formula  symmetry  system  functional  volume [Å³ per atom]  experimental value
BN  F-43m  +3% biaxial strain in the (110) plane  PET-OMat-S (machine-learned potential)  6.3  unstrained BN (F-43m): volume 5.91 Å³/atom (diffraction)
Ag₅Fe₃Al₂S₁₀  Pm  -  r²SCAN  21.0  -
KMoO₃  Pm3̄m  -  PBEsol  11.9  -
SrMgH₄  Cmc2₁  -  r2SCANh  12.4  -
ordered CaSe₀.₇₅S₀.₂₅  Pm3̄m  -  PET-OMAD-S (machine-learned potential)  24.5  -
K₂Ti₆O₁₂S  C2/m  -  r2SCAN+rVV10  14.2  -
rock salt CaSe  -  uniaxial strain ∥ [001]: +2.25%  PBE  26.9  -
ordered Hg₀.₂₅Cd₀.₇₅Se  C2/m  -  r²SCAN  27.7  -
Li₇Rh₂Ga  Imma  -  PBE  14.5  -
2H graphite (C)  -  external pressure of 2 GPa  GFN1-xTB (tight binding)  8.1  C (P63/mmc) at ambient pressure: volume 8.82 Å³/atom (diffraction)
hexagonal diamond Si  P6₃/mmc  +3% (0001) biaxial strain  SCAN  21.0  unstrained Si (Fd-3m): volume 20.02 Å³/atom (298 K, diffraction)
ZnAlF₅  Immm  -  r2SCAN0  11.3  -
Hg₄Sb₄O₅Br₆  P2₁/c  -  r²SCAN  28.9  -
TaVCo₂Sb₂  I4̄2d  -  PBE  17.3  -
CsCl-type ZrRu  -  -1.5% (001) biaxial strain  r²SCAN  17.0  unstrained ZrRu (Pm-3m): volume 17.21 Å³/atom (diffraction)
nickeline (NiAs)  P63/mmc  -  PBEsol  13.9  volume 14.07 Å³/atom (diffraction)
NiAgCu₂  I4̄m2  uniaxial strain ∥ [110]: -1.2%  PET-MAD-S 1.6 (machine-learned potential)  12.6  -
Ag₃RhCl₆  R3̄  -  r²SCAN  23.0  -
Y₅Ni₂Sb  I4/mcm  -  r²SCAN  24.4  -
Ge₂Ga₂Te₅  P3̄m1  -1.6% (0001) biaxial strain  rev-vdW-DF2  26.7  -
BaFe(CN)₃  P6₃/m  -  r2SCAN+rVV10  14.0  -
ordered Ge₀.₅Si₀.₅C  P4̄m2  -2% (100) biaxial strain  PET-OMat-S+D3(BJ) (machine-learned potential)  10.7  -
C3N4  R3m  -  r2SCAN+rVV10  9.8  -
hexagonal MgB₂  -  -  PBE  9.6  volume 9.68 Å³/atom (diffraction)
Ag2InGa  P4/mmm  -  LDA  17.6  -
zircon-type BiVO₄  -  -  r2SCAN+D4  14.2  volume 14.63 Å³/atom (diffraction)
WMn₂Sn  Fm3̄m  +3.6% (001) biaxial strain  PET-MAD-S 1.6 (machine-learned potential)  14.4  unstrained WMn2Sn (Fm-3m): volume 15.75 Å³/atom (diffraction)
Zn2SnSiO6  R3  -  PBEsol  9.9  -
half-Heusler LiMgSb  F-43m  -  r²SCAN  24.3  -
Si₄ONH₁₃  P1  -  r2SCAN+D4  11.6  -
PbZrO₃  Amm2  -  r²SCAN  14.7  volume 14.36 Å³/atom (diffraction)
Ba2Pd6Zn11  R-3m  -  r²SCAN  17.1  -